With r²SCAN, we obtain for MnCoB2 (space group Pmn2_1, no. 31) a max. atomic-sphere spin moment ms of 2.23 μB.
Calculations on La2PdZn (space group P2_1/m, no. 11) with GGA-PBEsol (remark: without LO-TO splitting) yield a maximum zone-center phonon frequency (no LO-TO splitting) of 155 cm-1.
Calculations on a substitutional Li impurity at the Ca site in Ca4MgSi2N6 (space group Fddd, no. 70) (16g site at (0.12, 0.12, 0.47), under growth conditions most favorable to the defect) with r2SCAN with HSE06 band edges (remark: further charges may be stable) yield a formation energy (charge 0, Fermi level at VBM) of 2.20 eV and a formation energy (charge -1, Fermi level at VBM) of 2.64 eV.
With r²SCAN, we obtain for NbIr3 (space group Pm-3m) (at 300 K) a 3rd-order/2nd-order force ratio in percent for thermal displacements with classical statistics of 12, a percentage contribution of four-phonon processes to the scattering of heat-carrying phonons of 23 and a percentage contribution of tunneling to thermal conductivity of 0.00.
With r2SCAN+rVV10, we obtain for C14H18Br2I2N2 (space group P-1, no. 2) a hole mass mh at 6 degrees from [110] of 3.8 m0 and a hole mass mh at 3 degrees from [101] of 20 m0.
With HSE, we obtain for the (10-1) face of MoO2(NO3)2 (space group P2_1/c, no. 14) (terminated by half a plane of O, with N, 2 O, O, Mo, O, half a plane of O and 2 O beneath, from the bulk band edges) a surface EA of 5.08 eV.
With HSE, we obtain for O vacancy in PKU-5 (Al4B6O15) (site 9b at 0.07 0.68 0.26) (remark: further charges may be stable) a (0/+2) charge transition level above the VBM of 3.38 eV, a (0/+2) charge transition level below the CBM of 4.38 eV, a (-2/0) charge transition level above the VBM of 7.00 eV and a (-2/0) charge transition level below the CBM of 0.77 eV.
Calculations on Hf2TeSe (space group Imma, no. 74) with rVV10 yield a near-Fermi-level density of states (DOS, window half-width ≈ 0.4 eV) of 0.671 states/eV per atom, a Voigt–Reuss–Hill shear modulus of 27.11 GPa, a Young's modulus E in the Hill approximation of 67.96 GPa, a Γ-point frequency of the computational cell's topmost phonon branch of 181.6 cm-1, a formation energy referenced to the P4/nmm phases of HfTe and HfSe of 11.29 meV per atom and an isotropic Poisson ratio (VRH) of 0.254.
Calculations on La2Ni2Ru (space group C2/c, no. 15) with r²SCAN yield an ε2 at 3 eV excluding the intraband (Drude) term of 20 and an ε2 at 5 eV excluding the intraband (Drude) term of 8.0.
With DD-RSH-CAM, we obtain for an O-site vacancy in BaZnP2O7 (space group P-1, no. 2) (Wyck. 2i, x/a = 0.07, y/b = 0.89, z/c = 0.3) a (0/+2) charge transition level above the VBM of 4.99 eV, a (0/+2) charge transition level below the CBM of 3.98 eV, a (-1/0) charge transition level above the VBM of 8.09 eV, a (-1/0) charge transition level below the CBM of 0.88 eV, a (-2/-1) charge transition level above the VBM of 8.16 eV and a (-2/-1) charge transition level below the CBM of 0.81 eV.
With rVV10, we obtain for a neutral In-site vacancy (site 4 of 7) in In7GaSe6S2 (space group Pm, no. 6) (relative to the pure elements, supercell of 32 atoms) an E_form of 2.28 eV.
With r²SCAN, we obtain for Ba4Zn3Al (space group Pmm2) an elastic constant C11 of 56.4 GPa, an elastic constant C12 of 7.8 GPa, an elastic constant C13 of 10.5 GPa, an elastic constant C22 of 42.6 GPa, an elastic constant C23 of 18.7 GPa and an elastic constant C33 of 37.4 GPa.
Calculations on LiTaIrIn (space group F-43m) (on the lattice of LiTaIrAl) with HSE yield a calculated lowest direct band-gap energy E_dir of 2.088 eV.
Calculations on MgRuSbO6 (space group P42nm) with r²SCAN yield a slope of Eg versus pressure of -7.0 meV/GPa, a calculated hydrostatic deformation potential of the gap (dE_g/dlnV) of 1.33 eV, a calculated slope of the minimum direct gap vs. ln(V/V0) of 1.19 eV, a logarithmic volume derivative of the magnetic moment of 0.12 and a bulk modulus of 189 GPa.
Calculations on holes in Na5H7Se4O18 (space group P-1) with HSE06+SOC (remark: The holes are so heavy that they may hop rather than move in bands, which the calculation assumes) yield a highest power factor normalised by the relaxation time at 300 K of 7.4 ×10¹⁰ W/(m K² s), a highest power factor normalised by the relaxation time at 600 K of 6.4 ×10¹⁰ W/(m K² s) and a highest power factor normalised by the relaxation time at 900 K of 5.5 ×10¹⁰ W/(m K² s).
With r²SCAN, we obtain for Cu4Ga3AlSe8 (space group P1, no. 1) a position of the strongest Raman peak of 183 cm-1, a percent area of the most intense Raman band of 60, a Raman scattering efficiency S of the strongest mode of 11000 ×10⁻⁹ per cm per sr, a total Raman scattering efficiency of 19000 ×10⁻⁹ per cm per sr and an average electronic contribution to the dielectric constant of 8.77.
Calculations on AgAlO2 (space group I-42d, no. 122) with vdW-DF (remark: without LO-TO splitting) yield a maximum zone-center phonon frequency (no LO-TO splitting) of 781 cm-1. In experiments on AgAlO2 (3-layer polytype, R-3m), the highest zone-centre phonon is 711 cm⁻¹ (powder, Raman).
With r²SCAN, we obtain for BaCuCrS3 (space group P2_1/m, no. 11) a ΘCW of 178 K.
Calculations on Ba5Hf4S13 (space group I4/mmm, no. 139) with r2SCAN and r2SCAN+rVV10 yield an ωLO,max of 423 cm-1.
Calculations on amorphous HfO$_{2}$–ZrO$_{2}$ (64 mol% HfO$_{2}$, 36 mol% ZrO$_{2}$) with r²SCAN (remark: a learned potential made the glass) yield a static relative permittivity εr of 21.071.
With SOGGA, we obtain for a thin (110)-oriented layer of CuGeP2 (thickness ≈ 8 Å, indices referred to the ordered cell, Sb substituted for the outermost P) a calculated band gap Eg of 0.00 eV.
With PBEsol+DMFT, we obtain for CrCu3 (space group Pmmn) (+2% biaxial strain in the (001) plane) a long-time d-shell moment in the paramagnet (maximum over sites) of 4.011 μB and a max. d-shell μ_inst of 4.143 μB.
With r2SCAN+rVV10, we obtain for the (001) surface of Rb2Se5 (space group P212121) (ending in Se over RbSe) a surface energy σ of 0.23 J/m^2.
Calculations on Sr2H3F (space group Pmc2_1, no. 26) with r²SCAN yield a distance between the nearest strontium and hydrogen atoms of 2.40 Å and a distance between the nearest strontium and fluorine atoms of 2.53 Å.
Calculations on holes in C4H7ClN2Na2O4S (space group Imma) with r2SCAN+SOC yield a thermopower at 600 K for a doping level of 1e+18 cm⁻³ of 708 μV K⁻¹, a thermopower at 600 K for a doping level of 1e+19 cm⁻³ of 510 μV K⁻¹, a thermopower at 600 K for a doping level of 1e+20 cm⁻³ of 311 μV K⁻¹ and a thermopower at 600 K for a doping level of 1e+21 cm⁻³ of 109 μV K⁻¹.
Calculations on VCrRu (space group P3m1, no. 156) with r2SCAN+SOC yield a net spin magnetization of 0.30 T.
With r2SCAN+U, we obtain for NbV3O10 (space group P2_1, no. 4) a density of 3.12 g/cm3 and a signed distance to the hull of all other phases (positive above) of 21 meV per atom.
Calculations on KGaGeSe2S2 (space group C2, no. 5) with r²SCAN yield a formation energy from the elements of -0.82 eV per atom.
Calculations on a substitutional Sr impurity at the Ag site in Ag2In2SeS3 (space group C2, no. 5) (Δμ at the growth limit of lowest defect ΔHf) with r2SCAN+rVV10 with HSE06 band edges yield a formation energy (charge +1, Fermi level at VBM) of 0.31 eV and a formation energy (charge 0, Fermi level at VBM) of 1.64 eV.
With r2SCAN+rVV10, we obtain for SrCaSe2 (space group R-3m) (at 300 K) a lattice thermal conductivity along the a axis of 9.6 W m-1 K-1, a lattice contribution to the b-axis thermal conductivity of 9.6 W m-1 K-1 and a κL,c of 10 W m-1 K-1.
Calculations on Fm-3m Pt(100) on P21/c CaTiSiO5(100) with r2SCAN+rVV10 (remark: this method failed a lab check: work of separation) yield a work of separation W_sep of 1.03 J/m^2.
Calculations on Y vacancy hopping in bixbyite Y2O3 (charge state -3) with HSE (remark: not checked against measurements) yield a migration barrier for a second-nearest-neighbor hop of 3.53 Å of 2.83 eV.